DFT results

| Crystal | Space group | Case | Functional | Remark | Result | experiment |
|---|---|---|---|---|---|---|
| Ge3 H1 | #166 | - | r2SCAN+rVV10 | - | energy above hull 73 meV/atom; cohesive energy 3.56 eV/atom; density 4.68 g/cm³ | - |
| Na2PdCl6 | R-3 | sheet, 3 layers | rVV10 | - | cleavage energy 0.29 J/m² | - |
| K₂C₂O₄·H₂O | #15 | - | r2SCAN | - | rms displacement at 298 K (K, a) 0.167 Å; rms displacement at 298 K (K, b) 0.149 Å; rms displacement at 298 K (K, c) 0.143 Å; rms displacement at 298 K (H, a) 0.210 Å; rms displacement at 298 K (H, b) 0.185 Å; rms displacement at 298 K (H, c) 0.182 Å | - |
| Cd4 Hg3 S2 Se5 | #160 | - | HSE06 | - | calculated band gap 0.00 eV | - |
| Ba1 O7 Si2 Zn2 | #63 | at 300 K | r2SCAN | - | cubic forces at classical thermal displacements percent of harmonic 15; four phonon percent of heat carrying phonons scattering 11; tunnelling percent of conductivity 12 | - |
| Ag1 In1 S4 Te1 | #74 | free carriers (electrons) | r2SCAN with spin–orbit coupling | The undoped crystal's own electrons and holes change the coefficient by 10 μV/K or more up to 10¹⁸ per cm³ at 900 K, and the second set's often at heavier doping and lower temperature too. Those values hang on the gap, and on giving electrons and holes the same relaxation time. r2SCAN usually makes a gap too narrow. HSE06 gives these bands a gap of 1.16 eV | Seebeck coefficient at 600 K (doping 1e+18 per cm³) -506 μV/K; Seebeck coefficient at 600 K (doping 1e+19 per cm³) -312 μV/K; Seebeck coefficient at 600 K (doping 1e+20 per cm³) -141 μV/K; Seebeck coefficient at 600 K (doping 1e+21 per cm³) -40 μV/K | - |
| Bi3InTa4O16 | P1 | - | r2SCAN | - | elastic constant (C11) 249 GPa; elastic constant (C12) 88.8 GPa; elastic constant (C13) 88.5 GPa; elastic constant (C22) 210 GPa; elastic constant (C23) 74.4 GPa; elastic constant (C33) 189 GPa | - |
| Ba1 Ir1 Mn1 O6 | #149 | - | r2SCAN+U | - | rms displacement along one axis at 0 K (Ba) 0.039 Å; rms displacement along one axis at 0 K (Mn) 0.037 Å; rms displacement along one axis at 0 K (Ir) 0.028 Å; rms displacement along one axis at 0 K (O) 0.057 Å | - |
| Ga2 Nb2 Ti1 | #127 | - | r2SCAN | - | mean Bader basin volume (Ti) 12.3 Å³; mean Bader basin volume (Nb) 17.4 Å³; mean Bader basin volume (Ga) 17.9 Å³ | - |
| Fm-3m Pt(100) on P-3m1 SrZn2P2(10-11), fit 3 | - | - | r2SCAN+rVV10 | this method failed a lab check: work of separation | work of separation 2.38 J/m² | - |
| Ca2 P3 Pd3 | #71 | - | r2SCAN | - | bulk modulus 109 GPa | - |
| Au1 Cu1 Ga2 S4 | #82 | - | r2SCAN | - | static dielectric constant 13.4 | - |
| Ag1 Cl1 S1 | #8 | - | r2SCAN with spin–orbit coupling | - | valence spin splitting 13 meV; valence spin splitting coefficient α 0.14 eV Å; conduction spin splitting 54 meV | - |
| full-Heusler MnCo₂Al | - | +2.4% biaxial strain in the (111) plane | CHGNet 0.3.0 (machine-learned potential) | - | lowest optical phonon at the zone centre (negative if imaginary) 160.2 cm⁻¹ | - |
| Lu2SiO5 | P21/c | electrons | HSE06 with spin–orbit coupling | - | Seebeck coefficient at 900 K (doping 1e+18 per cm³) -536 μV/K; Seebeck coefficient at 900 K (doping 1e+19 per cm³) -339 μV/K; Seebeck coefficient at 900 K (doping 1e+20 per cm³) -156 μV/K | - |
| Ag1 O8 Pd1 S2 | #2 | - | r2SCAN | - | shear modulus 22.9 GPa; Young's modulus 59.2 GPa; Poisson ratio 0.29; density 4.71 g/cm³; hydrostatic bulk modulus 40.5 GPa; universal anisotropy index 1.4 | - |
| Cu2 Rb2 S4 Ti1 | #132 | - | r2SCANh | - | calculated band gap 2.49 eV | optical gap 2.19 eV (at an unstated temperature, from optical measurements) |
| Ge1 Sc1 Zn1 | #194 | - | r2SCAN | - | superconducting temperature at other mu star (0.10) 0.00 K; superconducting temperature at other mu star (0.16) 0.00 K | - |
| FeSeS | P21/c | - | r2SCAN | without LO-TO splitting | highest zone-center phonon 396 cm⁻¹ | - |
| cubic Sc₂O₃ | #206 | complex formed by substitutional magnesium on the scandium site and substitutional nitrogen on the oxygen site | HSE06 | Mg_Sc–N_O(+4) can rearrange into a lower defect; the host may rearrange around Mg_Sc–N_O(+4); the host may rearrange around Mg_Sc(+1) | binding energy (positive if they attract) (Fermi level at the host's own trapped hole's level) 1.22 eV | - |
| Ge1 N4 Sn1 Zn2 | #82 | holes | HSE06 with spin–orbit coupling | - | Seebeck coefficient at 300 K (doping 1e+18 per cm³) 650 μV/K; Seebeck coefficient at 300 K (doping 1e+19 per cm³) 452 μV/K; Seebeck coefficient at 300 K (doping 1e+20 per cm³) 257 μV/K; Seebeck coefficient at 300 K (doping 1e+21 per cm³) 92 μV/K | - |
| Co2 Y2 Zn1 | #127 | substitutional gallium on the zinc site, 1 in 6 | PET-OMat-S (machine-learned potential) | - | substitution energy -0.53 eV | - |
| rock-salt HfC | Fm-3m | neutral Hf vacancy, Hf-rich | r2SCAN | - | unrelaxed formation energy 10.50 eV | - |
| O9 Y1 Zr4 | #1 | - | r2SCAN | the magnetic order is undecided | largest atomic moment 0.16 μB; magnetisation 0.07 T; lead of parallel spins over the best other order 0.0 meV per magnetic atom | - |